Simulation summary

## ZnNbTi [Cm]
r²SCAN results
V/N: 16.5 Å3/atom

## Mg2SrSb2 [P-3m1]
PET-OMat-S (machine-learned potential) results
V/N: 30.8 Å3/atom
experiment: volume = 29.96 Å³/atom (diffraction)

## Zr6Li3Cl11 [P-3m1]
r²SCAN results
V/N: 21.0 Å3/atom

## cubic perovskite caesium cadmium chloride, at a pressure of 0.5 GPa
r²SCAN results
V/N: 28.7 Å3/atom
experiment: CsCdCl3 (Pm-3m) at ambient pressure: volume = 28.12 Å³/atom (diffraction)

## half-Heusler CoZrAs
PET-OMat-S (machine-learned potential) results
V/N: 16.6 Å3/atom

## Y3S2 [P-3m1]
r²SCAN results
V/N: 24.1 Å3/atom

## BePt2Ca2 [Immm]
r²SCAN results
V/N: 19.5 Å3/atom

## AlB2-type niobium diboride, +2% uniaxial deformation along [11-20]
PET-MAD-S 1.6 (machine-learned potential) results
V/N: 9.4 Å3/atom

## TaNaN2 [R-3m]
PBEsol results
V/N: 11.8 Å3/atom

## FeCl2 [Cmc21]
r2SCAN+U results
V/N: 22.9 Å3/atom
experiment: FeCl2 (R-3m): volume = 21.91 Å³/atom (diffraction)

## wurtzite aluminium phosphide
PET-MAD-S 1.6+D3(BJ) (machine-learned potential) results
V/N: 20.3 Å3/atom

## NbPtNBr4 [C2]
r2SCAN+rVV10 results
V/N: 25.9 Å3/atom

## sodium hexafluoroantimonate(V) [Fm-3m], at a pressure of 3 GPa
r²SCAN results
V/N: 16.3 Å3/atom
experiment: NaSbF6 (Fm-3m) at ambient pressure: volume = 17.13 Å³/atom (diffraction)

## MnCoZnO3 [Cc]
r²SCAN results
V/N: 12.1 Å3/atom

## antifluorite K2PtCl6 [Fm-3m]
PET-MAD-S 1.6 (machine-learned potential) results
V/N: 26.2 Å3/atom
experiment: volume = 24.95 Å³/atom (8 K, diffraction)

## kotulskite (palladium monotelluride)
PBEsol results
V/N: 21.0 Å3/atom
experiment: volume = 21.17 Å³/atom (diffraction)

## La2Te3Cl [P21/c]
r²SCAN results
V/N: 30.7 Å3/atom

## CdSb2O4 [C2/m]
r2SCAN+rVV10 results
V/N: 15.9 Å3/atom

## calcite-type indium orthoborate
r2SCANh results
V/N: 10.4 Å3/atom
experiment: volume = 10.36 Å³/atom (296 K, diffraction)

## fcc Ca [Fm-3m], at 1.5 GPa
MEAM (force field) results
V/N: 40.5 Å3/atom
experiment: Ca (Fm-3m) at ambient pressure: volume = 43.63 Å³/atom (299 K, diffraction)

## CdHSI [Pmn2_1]
optB86b-vdW results
V/N: 23.6 Å3/atom

## rock-salt ZrN [Fm-3m]
r2SCAN+rVV10 results
V/N: 12.0 Å3/atom
experiment: volume = 11.99 Å³/atom (diffraction)

## Lu2Fe2Ga11 [P4/mmm]
r²SCAN results
V/N: 16.7 Å3/atom

## Fe3Sr2O5 [P2/m]
PBE+U results
V/N: 14.5 Å3/atom

## IrOs2TaTi2 [P-3m1]
PBE results
V/N: 15.4 Å3/atom

## Ag7O8(NO3) [Fmm2]
r²SCAN results
V/N: 12.7 Å3/atom

## Ba3Pd2ZnP3 [P-62m]
r²SCAN results
V/N: 24.5 Å3/atom

## D022 hafnium trialuminide
PBEsol results
V/N: 16.9 Å3/atom

## TaCrEu2O6 [Fm-3m]
HSE06 results
V/N: 12.2 Å3/atom

## Cu3AgS5 [P-6m2]
r2SCAN+rVV10 results
V/N: 18.0 Å3/atom

## Z-phase NbCrN
PBE results
V/N: 11.2 Å3/atom
experiment: volume = 11.36 Å³/atom (diffraction)

## Ga2Pt5Fe [Cmmm]
r²SCAN results
V/N: 14.7 Å3/atom